Within r2SCAN+rVV10, C7H6MnN4O2 (space group No. 14) is found to have a net magnetization of 0.00 μ_B/atom.

Within r2SCAN, HfMn (space group No. 12) (remark: the magnetic order is undecided) is found to have a net magnetization of 0.25 μ_B/atom.

Ba5InSe6 (space group C2/m) was studied in r2SCAN+rVV10, where its net magnetization equals 0.00 μ_B/atom.

FeNi5As (space group No. 123) was studied in PBEsol, where its net magnetization equals 0.68 μ_B/atom.

CsTlRhCl6 (space group No. 149) was studied in r2SCAN+rVV10, where its net magnetization equals 0.00 μ_B/atom.

Within r2SCAN, Sr2YAlO5 (space group P21/m) is found to have a net magnetization of 0.00 μ_B/atom.

ZnCoC4N4Se4 (space group No. 82) was studied in HSE06, where its net magnetization equals 0.21 μ_B/atom.

NaCrSe2 (space group No. 164) was studied in HSE06, where its net magnetization equals 0.75 μ_B/atom. As measured, NaCrSe2 (R-3m) has a saturation moment per atom of 0.75 μB (single crystal, in a saturating field, 2 K, SQUID magnetometry).

Within r2SCAN+rVV10, KNaPuSe3 (space group No. 11) is found to have a net magnetization of 0.67 μ_B/atom.

Within r2SCAN, Hf2FeB2 (space group Cmmm) is found to have a net magnetization of 0.00 μ_B/atom.

Within r2SCAN+U, RbLiPuO3 (space group P21/m) is found to have a net magnetization of 0.67 μ_B/atom.

FeIr2Co4 (space group No. 38) was studied in r2SCAN, where its net magnetization equals 1.63 μ_B/atom.